First-principles data

We ran r2SCAN+rVV10 on Os(0001) on Zr-ended SrZrO3(010) (orthorhombic perovskite structure) (remark: this method failed a lab check: a work of adhesion's change between two substrates) and found that its ideal work of separation is 1.58 J/m2, its adhesion energy W$_{ad}$ (capped at twice the metal's surface energy) is 1.58 J/m2 and its contact angle (CA) is 124 degrees.
Experiment gives Ti (P63/mmc) a volume of 17.66 Å³/atom (diffraction). When hcp Ti is calculated with PET-OMat-S (machine-learned potential), the atomic volume is 17.3 Å³/atom.
We ran HSE06 on monoclinic IrLi$_5$O$_4$ (C2/m) and found that its highest spin magnetic moment among all atomic sites is 1.463 μB.
We ran r2SCAN+rVV10 on Ag16Cd7Ge8MoTe8Se24 (Cm) (remark: the magnetic order is undecided) and found that its magnetic moment is 0.00 μ_B/atom.
When triclinic LiMn$_2$P$_4$O$_{14}$ (P1) is calculated with r2SCAN+U, the 3d orbital population per Mn atom (occupied states) is 4.8, the occupied Mn 3d band centre relative to the VBM is -4.53 eV, the 3p orbital population per P atom (occupied states) is 1.1, the occupied P 3p band centre relative to the VBM is -6.08 eV, the 2p orbital population per O atom (occupied states) is 5.0 and the occupied O 2p band centre relative to the VBM is -3.77 eV.
When HfPd2Zn (Pmmn) is calculated with r2SCAN, the volume-normalized absorption cross section of a small nanosphere in water (400–700 nm) is 15 μm²/μm³ and the volume-normalized absorption cross section of a small nanosphere in water (700–1350 nm) is 6.5 μm²/μm³.
When holes in Ba(BrO3)2 (C2/c) is calculated with r2SCAN with spin–orbit coupling (remark: The holes are so heavy that they may hop rather than move in bands, which the calculation assumes), the thermoelectric power at 600 K and a carrier density of 1e+18 cm⁻³ is 822 μV/K, the thermoelectric power at 600 K and a carrier density of 1e+19 cm⁻³ is 623 μV/K, the thermoelectric power at 600 K and a carrier density of 1e+20 cm⁻³ is 425 μV/K and the thermoelectric power at 600 K and a carrier density of 1e+21 cm⁻³ is 225 μV/K.
We ran r2SCAN on tetragonal BiSn$_3$Mg$_4$Ba$_2$ (P$\bar{4}$m2) and found that its nearest-neighbour Mg–Sn distance is 2.80 Å, its nearest-neighbour Mg–Bi distance is 2.97 Å and its nearest-neighbour Ba–Sn distance is 3.80 Å.
When orthorhombic CrIn$_2$TeO$_8$ (Cmmm) is calculated with r2SCAN, the ω$_{max}$ is 812 cm-1, the highest LO phonon frequency at Γ is 802 cm-1, the arithmetic mean of the phonon frequencies is 381 cm-1, the Debye temperature Θ$_D$ based on the mean phonon frequency ⟨ω⟩ is 731 K, the maximum phonon gap width Δω$_{max}$ is 0 cm-1 and the vibrational energy at 0 K is 70.8 meV/atom.
We ran r2SCAN+rVV10 on tetragonal Mo$_3$B$_2$(100)/rhombohedral Bi$_2$Te$_2$Se(0001) (remark: this method failed a lab check: work of separation) and found that its ideal work of separation is 2.03 J/m2.
We ran r2SCAN with HSE06 band edges on lithium on the terbium site (LiTb) in rhombohedral TbLiSe$_2$ (R$\bar{3}$m) (defect formation energy minimized over growth conditions) (remark: further charges may be stable) and found that its formation energy with the Fermi level at midgap is 0.14 eV.
We ran r2SCAN+U on BiUVO6 (P-31c) and found that its magnetic moment is 0.00 μ_B/atom.
When Ba3Fe3NbSi2O14 (P321) is calculated with r2SCAN+U, the ω$_{max}$ is 1016 cm-1, the highest LO phonon frequency at Γ is 1004 cm-1, the arithmetic mean of the phonon frequencies is 374 cm-1, the Debye temperature Θ$_D$ based on the mean phonon frequency ⟨ω⟩ is 718 K, the maximum phonon gap width Δω$_{max}$ is 98 cm-1 and the vibrational energy at 0 K is 69.6 meV/atom.
We ran r2SCAN on trigonal RhKRbF$_6$ (P3m1) and found that its 2p orbital population per F atom (occupied states) is 5.6 and its occupied F 2p band centre relative to the VBM is -3.53 eV.
When GaN (P63mc) is measured, the volume is 11.52 Å³/atom (diffraction). We ran GFN1-xTB (tight binding) on GaN (P42/mnm) and found that its atomic volume is 13.6 Å³/atom.
When triclinic FeCaP$_2$O$_7$ (P$\bar{1}$) is calculated with r2SCAN+U, the avg. spin mag. moment per Fe (own + induced) is 4 μB.
We ran r2SCAN+rVV10 on hexagonal MoW$_3$Te$_6$Se$_2$ (P$\bar{6}$m2) and found that its average on-site force constant of W is 294 N/m, its average on-site force constant of Mo is 283 N/m, its average on-site force constant of Te is 183 N/m and its average on-site force constant of Se is 161 N/m.
We ran r2SCAN+rVV10 on monoclinic GeNb$_2$Se$_6$ (C2/m) and found that its worst-axis ρ$_{0λ}$ is 416 ×10⁻¹⁶ Ω m².
When monoclinic CrCsP$_2$Se$_7$ (C2) is calculated with r2SCAN+rVV10, the DOS effective mass m$_d$* of the conduction band is 1.7 m_0, the effective conduction band density of states (300 K) is 5.4e+19 per cm³, the energy difference from the first conduction band to the next with the same spin is 0.05 eV, the hole effective mass is 6.6 m_0, the hole density-of-states effective mass is 5.3 m_0 and the effective valence band density of states (300 K) is 3.1e+20 per cm³.
We ran PBEsol on tetragonal Ru$_3$V$_2$ (I4/mmm) and found that its stiffness matrix element C33 is 382.4 GPa, its stiffness matrix element C44 is 102.4 GPa, its Poisson's ratio from the Hill-averaged bulk and shear moduli is 0.328, its longitudinal sound velocity v$_l$ (polycrystalline) is 6.335 km/s, its transverse elastic wave velocity in the polycrystal is 3.202 km/s and its θ$_D$ from the mean sound velocity is 450.6 K.
When rhombohedral W$_3$Ta$_2$ (R$\bar{3}$m) (-4.5% strain along [0001], no Poisson relaxation) is calculated with r2SCAN, the mean nearest-neighbor separation is 2.651 Å, the shortest center-to-vertex distance in the Ta coordination polyhedron is 2.657 Å and the maximum distance from Ta to its first-shell neighbors is 2.782 Å.
We ran r2SCAN on orthorhombic Al$_3$Sr$_4$Ge (Pmm2) and found that its 3p orbital population per Al atom (occupied states) is 2.8, its mean energy of the filled aluminum 3p states measured from the Fermi level is -1.41 eV, its 4s orbital population per Ge atom (occupied states) is 1.5, its mean energy of the filled germanium 4s states measured from the Fermi level is -8.07 eV, its 4p orbital population per Ge atom (occupied states) is 3.7 and its mean energy of the filled germanium 4p states measured from the Fermi level is -1.80 eV.
When rhombohedral Zn$_3$Pd$_3$Mg (R$\bar{3}$m) is calculated with r2SCAN, the intensity reflection coefficient at 450 nm is 50 %, the intensity reflection coefficient at 550 nm is 63 %, the intensity reflection coefficient at 633 nm is 75 % and the intensity reflection coefficient at 650 nm is 76 %.
When MgVPt2 (P4/mmm) is calculated with r2SCAN, the density of states at the Fermi level with spin-orbit coupling is 0.44 per eV per atom and the cohesive energy with SOC is 4.89 eV per atom.